Laboratory data

[experimental] Hg2Te2O7 (C2/c, Z = 8, diffraction): unit cell volume = 1175 Å³
[experimental] Eu2SiCl2O3 (I4/m, Z = 8, diffraction): unit cell volume = 1192 Å³
[experimental] KMgBi (P4/nmm, 6 atoms per cell): unit cell volume = 199.7 Å³
[experimental] Pr2CBr (P63/mmc, Z = 2, single crystal, 293 K, single-crystal X-ray diffraction): unit cell volume = 185.5 Å³
[experimental] ThCo3 (PuNi3 type, R-3m, hexagonal axes, 36 atoms per cell): unit cell volume = 541.6 Å³
[experimental] CaTiO3 (I4/mcm, Z = 4, 298 K, diffraction): unit cell volume = 235.3 Å³
[experimental] Co2MnGe (Heusler, Fm-3m, 16 atoms per cell): unit cell volume = 189.4 Å³
[experimental] Zr2SC (P63/mmc, Z = 2, powder XRD): unit cell volume = 122.4 Å³
[experimental] CsPbCl3 (orthorhombic perovskite (GdFeO3-type), Pnma, 20 atoms per cell, 300 K, Pnma setting, powder XRD): unit cell volume = 701.4 Å³
[experimental] LiMn1.5Ni0.5O4 (alloy, cation-ordered spinel, P4332, 56 atoms per cell, powder, nominal composition, 1.7% NiO impurity): unit cell volume = 544.7 Å³
[experimental] H5C3NO (P21/c, Z = 4, 113 K, diffraction): unit cell volume = 397.7 Å³
[experimental] Ba2MoO5 (Pnma, Z = 4, 296 K, synchrotron powder X-ray diffraction): unit cell volume = 486.3 Å³